First-principles data

| Formula | Symmetry | Case | Method | Remark | Result | measured |
|---|---|---|---|---|---|---|
| Sn2GeSi9 | P3m1, No. 156 | under uniaxial strain of -1.2% in the [0001] direction | HSE06 hybrid DFT | - | mean atomic volume 22 Å³/atom | - |
| K2NaBP2 | C2/m | - | r2SCAN+rVV10 | - | electron effective mass m_e* at 10° from a 0.80 m0; effective mass of electrons along the crystallographic b axis 1.8 m0; electron m* at 10° relative to the a–b plane normal 4.3 m0 | - |
| RbLiAg2Cl4 | I222 | - | r2SCAN+rVV10 | - | energy above hull (E_hull) 22 meV per atom; cohesive energy of the solid 3.17 eV/atom; ρ 3.83 g/cc | - |
| dicalcium cuprate | Immm, No. 71 | - | PBE+D3 | - | effective isotropic shear modulus μ 66.9 GPa; Young's modulus of a randomly oriented polycrystal 169 GPa; Poisson coefficient ν in the isotropic approximation 0.263; elastic stiffness c11 182 GPa; elastic stiffness c12 34.3 GPa; elastic stiffness c13 47.0 GPa | - |
| Co2RuIr | I-4m2, No. 119 | - | r2SCAN meta-GGA | - | magnetic moment per atom 1.0 Bohr magnetons per atom | - |
| Sr3Sn2S7 | Pbam, No. 55 | - | r2SCAN shifted to the HSE06 gap | - | calculated offset of the absorption onset above the band gap 0.33 eV; direct absorption edge (α = 10 μm⁻¹) 2.83 eV; direct absorption coefficient at 589 nm 3.9 per μm; ideal PCE at 0.5 μm absorber thickness (direct transitions only) 23.0 % | - |
| Si5Ge6C | P3m1 | -1.5% uniaxial strain along [0001] | SOGGA | - | energy relative to the unstrained structure 2.476 meV per atom; uniaxial stress (tension positive) -2.689 GPa | - |
| LuCo3B2 | P6/mmm | - | r2SCAN meta-GGA | - | boron 2p occupation number per atom 2.6; barycentre of the filled part of the B 2p band referenced to the Fermi energy -4.06 eV | - |
| Ta2VO6 | P4_2/mnm, No. 136 | - | r2SCAN+U | - | Δa/a_0 in percent at a ΔV/V_0 of 1% 0.37; axial strain ε_c (%) at a volume strain of 1% 0.27 | - |
| CrPaZrO6 | P-31c | - | r2SCAN+U | - | average chromium spin moment with its induced spin polarisation included 3 Bohr magnetons | - |
| Sr2NiSbO6 | I4/m, No. 87 | - | r2SCAN+U | without LO-TO splitting | highest Γ-point phonon frequency 718 1/cm | - |
| Os3Ge7 | Im-3m | (211) surface | r2SCAN meta-GGA | - | surface energy per unit area 1.2 J m-2 | - |
| NaYI4 | P2/m, No. 10 | - | r2SCAN+rVV10 | - | main component V_zz of the EFG tensor at Na 0.34 ×10²¹ V/m²; η_Q(Na) 0.29; magnitude of e²qQ/h at the Na site 0.847 MHz; highest NQR transition frequency for Na 0.429 MHz; main component V_zz of the EFG tensor at Y -4.76 ×10²¹ V/m²; η_Q(Y) 0.17 | - |
| Ag3NbO4 | C2/c, No. 15 | - | r2SCAN shifted to the HSE06 gap | - | RI (long-wavelength limit) 2.25; ε_inf 5.05; n at 589 nm 2.39; birefringence Δn at long wavelengths 0.076; Δn at 589 nm 0.146; direct absorption edge (α = 1 μm⁻¹) 2.61 eV | - |
| CdSn3O4 | Amm2, No. 38 | - | r2SCAN+rVV10 | - | formation energy per atom -1.3 eV/atom | - |
| CaMnP2 | P4/nmm, No. 129 | - | r2SCAN meta-GGA | - | formation energy per atom -0.9 eV/atom | - |
| Cs2SiH6 | Fm-3m, No. 225 | - | DFT (PBEsol) | - | hole conductivity effective mass (directional harmonic mean) 1.785 m0; shear modulus (VRH average) 9.41 GPa; Hill-averaged Young's modulus 24.15 GPa; elastic stiffness c11 30.31 GPa; elastic stiffness c12 12.79 GPa; elastic stiffness c44 9.87 GPa | - |
| Sr2Pd4Sn3Ge | P-4m2, No. 115 | - | r2SCAN meta-GGA | - | DOS at the Fermi level (SOC included) 0.49 per eV per atom | - |
| Bi2MgSnO6 | R3, No. 146 | mobile electrons | HSE06 with spin–orbit coupling | - | Seebeck coefficient at 600 K and a carrier concentration of 1e+18 cm⁻³ -658 μV K⁻¹; Seebeck coefficient at 600 K and a carrier concentration of 1e+19 cm⁻³ -460 μV K⁻¹; Seebeck coefficient at 600 K and a carrier concentration of 1e+20 cm⁻³ -267 μV K⁻¹; Seebeck coefficient at 600 K and a carrier concentration of 1e+21 cm⁻³ -97 μV K⁻¹ | - |
| Fr2KSmF6 | Fm-3m | - | r2SCAN meta-GGA | - | conduction-band density-of-states effective mass 0.42 m0; N_C (300 K) 6.9e+18 cm⁻³; E_CB2 − E_CB1 1.68 eV; valence-band hole effective mass 4.6 m0; m_h* (DOS) 34 m0; N_V (300 K) 5e+21 cm⁻³ | - |
| InSe | C2/m | +2% uniaxial strain along [100] | rSCAN | - | calculated bandgap energy 1.5 eV | unstrained InSe (R3m): band gap 1.35 eV (at an unstated temperature, from exciton peaks in transmission) |
| CrPd6Au2 | P4_2/mnm, No. 136 | - | r2SCAN meta-GGA | - | formation energy per atom -0.1 eV/atom | - |
| PrNiGa2 | Cmmm, No. 65 | - | r2SCAN meta-GGA | metallic, and in good metals electrons carry most of the heat | electronic thermal conductivity LσT at room temperature (Wiedemann–Franz) 19 W/mK; bulk/shear modulus ratio 1.79; longitudinal sound velocity 4.77 km s⁻¹; v_t 2.70 km s⁻¹; v_m 3.00 km s⁻¹; θ_Debye 334 K; κ_L,min 0.79 W/mK | - |
| CaReO3 | Imm2, No. 44 | - | r2SCAN with spin–orbit coupling | - | valence-band spin splitting 4 meV; CB spin splitting 14 meV | - |